Within PET-OMAD-S (machine-learned potential), L10 titanium monoaluminide (at 8 GPa) is found to have a bulk modulus of 136 GPa. Measurements on TiAl (γ, P4/mmm) at ambient pressure find a bulk modulus of 110 GPa (298 K).
B4 Si1 Ta3 (Pmmm, No. 47) was studied in DFT-PBE, where its density equals 11.88 g/cm³, its energy above competing phases equals 145 meV/atom, its cohesive energy equals 7.28 eV/atom and its states at Fermi level equals 0.41 per eV per atom.
LiAl2Se3I (Cm) was studied in r²SCAN+rVV10, where its volume equals 26 Å³ per atom.
cubic EuNbO$_{3}$ was studied in DFT-PBE, where its density equals 7.29 g/cm³, its energy above competing phases equals 47 meV/atom, its cohesive energy equals 6.43 eV/atom and its states at Fermi level equals 0.31 per eV per atom.
Within DFT-r2SCAN, Cr1 Lu1 Se3 (Cmcm, No. 63) is found to have an energy of formation of -1.4 eV per atom.
I2 Nb1 S2 (C2/m, No. 12) was studied in r²SCAN+D4, where its energy of formation equals -0.8 eV per atom.
lithium trifluoroberyllate (Cc, No. 9) was studied in r²SCAN+rVV10, where its volume equals 12 Å³ per atom.
Within WC, fluorite-type AuGa$_{2}$ is found to have a volume of 19 Å³ per atom. Measurements on it find a volume of 18.57 Å³/atom (diffraction).